r2SCAN meta-GGA predicts that YHf₅ in P6̄2m, #189 has a volume of 23.6 Å³ per atom.
HISS predicts that C15 TaV₂ in Fd3̄m, #227 has a volume of 14.6 Å³ per atom. As measured, it has a volume of 15.29 Å³/atom (diffraction).